First-principles data

Formula; Symmetry; Case; Method; Remark; Result; experiment
BiIn2Ag2; P4/mbm, #127; -; DFT-r2SCAN; -; "mean Bader charge on silver atoms -0.29 e; mean Bader charge on indium atoms 0.32 e; mean Bader charge on bismuth atoms -0.07 e"; -
15R-ZnS; -; -; DFT (LDA); -; atomic volume 19 Å^3/atom; volume 19.85 Å³/atom (15-layer polytype, diffraction)
HfCu4Cd; F-43m; (111) surface; DFT-r2SCAN; -; E_surf 1.8 J/m2; -
Rh4Mg7Ca3; C2/m, #12; -; DFT-r2SCAN; -; worst-axis ρ0λ 25.2 ×10⁻¹⁶ Ω m²; -
Ga3Zr2; Fdd2, #43; -; DFT-r2SCAN; -; compression modulus 122 GPa; -
Ir2BaSb2; P2_1/m, #11; -; DFT-r2SCAN; -; "Re(ε) at 633 nm -2.8; imaginary relative permittivity (2nk) at 633 nm 13"; -
Ru3Ca gate on alumina; -; -; DFT-r2SCAN; "a learned potential made the glass; this method failed a lab check: effective work function on HfO₂"; WF_eff 3.395 eV; -
dicalcium silicate (010)/silver cobalt oxide (0001); -; -; r²SCAN+rVV10; -; "work of separation (WoS) 1.99 J/m2; shortest interatomic distance across the interface 2.15 angstrom; interfacial dipole energy -2.13 eV"; -
Al2Pt3Ni3; Pmmm, #47; -; DFT-r2SCAN; -; net magnetization 0.2 μ_B/atom; -
Ga3SmK3B12S12I; P6_322, #182; -; DFT-r2SCAN; -; "conduction-band density-of-states effective mass 1.5 m_0; NC (300 K) 4.6e+19 cm⁻³; energy separation to the next conduction band 0.02 eV; hole effective mass mh* 3.5 m_0; hole DOS mass mdh 2.6 m_0; effective density of states in the valence band at 300 K 1.1e+20 cm⁻³"; -
SnHgAg2F8; P2/m, #10; -; DFT-r2SCAN; -; electron effective mass m* 0.56 m_0; -
Mg2Ge3O8; P63mc; Zn substituting for Mg (4-fold site), 1 in 4; SevenNet-l3i5 (machine-learned potential); -; substitution energy E_sub 2.5 eV; -
Au3MgSr2As4; P-4m2, #115; -; DFT-r2SCAN; -; Fermi-level density of states 0.14 per eV per atom; -
WCoLaNaO6; P2_1, #4; -; r²SCAN+U; -; "shear modulus G 61.5 GPa; Young modulus 161 GPa; Poisson coefficient 0.31; ρ_calc 6.86 g cm⁻³; bulk modulus (K) 139 GPa; elastic anisotropy (universal index) 0.04"; -
c-BN(100)/potassium manganese fluoride (100); -; -; r²SCAN+rVV10; -; "work of separation (WoS) 1.81 J/m2; shortest interatomic distance across the interface 1.40 angstrom; interfacial dipole energy 1.69 eV"; -
NiCoFe2Ge8; Immm, #71; -; OFR2; -; "density of states N(E) averaged over approximately EF ± 0.4 eV 0.329 states/eV per atom; spin polarization around the Fermi energy 34.07 %; largest local magnetic moment (spin contribution) 0.760 Bohr magnetons"; -